First-principles data

According to SevenNet-l3i5 (machine-learned potential), SnZn2O3 (space group I4/mmm) has a cell volume per atom of 12.7 A^3/atom.
At the PBEsol level, RuNiGe2 (space group P21) shows a cell volume per atom of 13.3 A^3/atom.
At the rSCAN level, B1 zinc oxide shows a cell volume per atom of 9.7 A^3/atom. As measured, ZnO (P63mc) has a volume of 11.80 Å³/atom (diffraction).
At the AM05 level, Sc₂PC₂ (space group I4/mmm) shows a cell volume per atom of 12.4 A^3/atom.
According to r2SCAN, hafnium indium carbide MAX phase has a cell volume per atom of 17.6 A^3/atom.
According to r2SCAN, Lu₂N (space group R-3m) has a cell volume per atom of 18.5 A^3/atom.
According to r2SCAN, α-titanium (under an applied pressure of 6 GPa) has a cell volume per atom of 16.5 A^3/atom. When Ti (P63/mmc) at ambient pressure is measured, the volume is 17.66 Å³/atom (diffraction).
According to PET-OMAD-S (machine-learned potential), akimotoite (magnesium metasilicate) (space group R-3) (under an applied pressure of 3 GPa) has a cell volume per atom of 8.7 A^3/atom. Experimentally, MgSiO3 (R-3) at ambient pressure has a volume of 8.75 Å³/atom (diffraction).
At the PBE level, Ni₂Y (space group I4/mmm) shows a cell volume per atom of 16.9 A^3/atom. Experiment gives Ni2Y (Fd-3m) a volume of 15.04 Å³/atom (diffraction).
According to BLYP, GaInScN₃ (space group P3m1) (biaxial ε∥ = +0.75%, (0001) plane) has a cell volume per atom of 12.2 A^3/atom.
At the r2SCAN level, 2H-SnS2 (space group P-3m1) shows a cell volume per atom of 24.4 A^3/atom.
At the PBE level, B1 barium selenide (biaxial ε∥ = -0.75%, (001) plane) shows a cell volume per atom of 36.7 A^3/atom. Experimentally, unstrained BaSe (Fm-3m) has a volume of 35.94 Å³/atom (diffraction).
At the r2SCAN level, ZnNaP (space group F-43m) shows a cell volume per atom of 18.7 A^3/atom.
At the r²SCAN+U level, BiFeO₃ (bismuth ferrite) (space group Pmc2₁) shows a cell volume per atom of 13.3 A^3/atom. In the lab, BiFeO3 (R3c) shows a volume of 12.46 Å³/atom (298 K, diffraction).
According to r2SCAN, HgCmF₅ (space group P6₃/mmc) has a cell volume per atom of 13.7 A^3/atom.
According to r2SCAN, RuRh2H8 (space group P4/mmm) has a cell volume per atom of 6.6 A^3/atom.
According to r2SCAN, Cd₂CaLi₆O₆ (space group R-3) has a cell volume per atom of 10.2 A^3/atom.
According to r2SCAN, TiScGe₄ (space group Amm2) has a cell volume per atom of 17.2 A^3/atom.
According to r2SCAN, Sr2BiTaO6 (space group R3) has a cell volume per atom of 15.1 A^3/atom.
According to r2SCAN, Y2PtAg (space group Pmc21) has a cell volume per atom of 23.2 A^3/atom.
According to r2SCAN, Li₃Al₂H₁₂B (space group P2₁) has a cell volume per atom of 12.4 A^3/atom.
According to r²SCAN+D4, P₂Cl₃OBr₃ (space group P-1) has a cell volume per atom of 28.9 A^3/atom.
At the r²SCAN+rVV10 level, Gd₂CF₂ (space group P-3m1) shows a cell volume per atom of 15.3 A^3/atom.
According to SevenNet-l3i5 (machine-learned potential), alpha-germanium telluride (uniaxial [1-100] strain of -1%) has a cell volume per atom of 28.4 A^3/atom. Experimentally, unstrained GeTe (Fm-3m) has a volume of 27.27 Å³/atom (diffraction).
According to r2SCAN, LiTiO2 (space group P-3m1) has a cell volume per atom of 9.2 A^3/atom.
At the r2SCAN level, Li2OsGa2 (space group R-3m) shows a cell volume per atom of 14.2 A^3/atom.
According to r²SCAN+D4, ZnW2O2S5 (space group C2) has a cell volume per atom of 24.3 A^3/atom.
At the r2SCAN level, rock-salt ScP (space group Fm-3m) shows a cell volume per atom of 18.8 A^3/atom. As measured, it has a volume of 18.74 Å³/atom (diffraction).
At the r2SCAN level, ZnNaKO₂ (space group C2/m) shows a cell volume per atom of 14.8 A^3/atom. As measured, ZnNaKO2 (P21/c) has a volume of 15.13 Å³/atom (diffraction).
According to PET-OMAD-S (machine-learned potential), SrHCl (space group P4/nmm) has a cell volume per atom of 18.8 A^3/atom. In experiments on it, the volume is 19.50 Å³/atom (diffraction).
According to SevenNet-0 (machine-learned potential), KMnFeAs2 (space group Cmme) has a cell volume per atom of 20.5 A^3/atom.
At the MACE-MPA-0+D3(BJ) (machine-learned potential) level, Ba2HfPbO6 (space group P4/mmm) shows a cell volume per atom of 15.3 A^3/atom.